Calculated properties

formula	symmetry	system	experimental value	functional	mean coefficient of linear thermal expansion at room temperature [ppm/K]	Gruneisen gamma at room temperature	constant-pressure heat capacity at room temperature [J/(mol K)]	298.15 K entropy [J/(mol K)]
PdRu3	No. 221	-	-	PET-OMAD-S (machine-learned potential)	9.104	2.749	96.56	127.04
O3-NaCoO2	R-3m	-	linear thermal expansion coefficient = 9.8 10⁻⁶/K (O3-type layered, powder, in the basal plane, 300 K, temperature-dependent synchrotron XRD)	DFT (PBEsol)	10.11	1.364	75.48	60.24
A15 GeMo3	-	-	-	DFT (PBEsol)	6.329	1.868	94.56	114.04
F3HK4	No. 221	-	-	PET-OMAD-S (machine-learned potential)	41.46	1.702	189.12	257.36
Pt	Fm-3m	at 5 GPa	Pt (Fm-3m) at ambient pressure: linear thermal expansion coefficient = 9 10⁻⁶/K (at STP), Grüneisen parameter = 2.54 (derived from expansion, compressibility and heat capacity); Pt (fcc, Fm-3m) at ambient pressure: heat capacity = 25.9 J/(mol K) (298 K), standard entropy = 41.8 J/(mol K) (298 K)	PET-OMAD-S (machine-learned potential)	8.802	2.838	24.64	39.30
MgCd3Te4	Cm	-	-	DFT (PBEsol)	3.423	0.349	193.28	366.08
Se3TeZn4	No. 215	-	-	PET-OMAD-S (machine-learned potential)	7.722	0.814	191.36	301.52
rock-salt MgS	-	-	linear thermal expansion coefficient = 14.6 10⁻⁶/K (cubic), heat capacity = 46 J/(mol K) (298 K), standard entropy = 50.3 J/(mol K) (niningerite, 298.15 K)	DFT (PBE)	16.32	1.724	46.48	51.96